r2SCAN run on Sr2CaPd3As4 (space group P-4m2) finished: cell volume per atom = 21.8 Å³/atom
PET-OMat-S (machine-learned potential) run on NiCrMo (space group Imma) finished: cell volume per atom = 12.6 Å³/atom
r2SCAN run on trinickel disulfide (space group Cmcm) finished: cell volume per atom = 12.0 Å³/atom [experiment: Ni3S2 (R32): volume 13.50 Å³/atom (diffraction)]
rev-vdW-DF2 run on GePtS2Se2 (space group Imm2) finished: cell volume per atom = 21.8 Å³/atom
rev-vdW-DF2 run on Nb2SSeTe2 (space group P3m1) finished: cell volume per atom = 23.4 Å³/atom
r2SCAN+U run on NASICON-type lithium iron(III) phosphate finished: cell volume per atom = 11.3 Å³/atom [experiment: volume 11.19 Å³/atom (diffraction)]
r2SCAN run on InAgCa (space group Imm2) finished: cell volume per atom = 24.9 Å³/atom
r2SCAN run on Ni3Co3V2 (space group Pmmm) finished: cell volume per atom = 10.9 Å³/atom
r2SCAN+rVV10 run on Ti2AsPo2 (space group R-3m) finished: cell volume per atom = 24.4 Å³/atom
r2SCAN run on SnAuSb (space group P-43m) finished: cell volume per atom = 26.0 Å³/atom
EAM (force field) run on Ag2AuPt (space group P-3m1), 3 + 3 superlattice finished: cell volume per atom = 16.0 Å³/atom
r2SCAN+rVV10 run on HgCuAgGeS4 (space group I-4) finished: cell volume per atom = 21.1 Å³/atom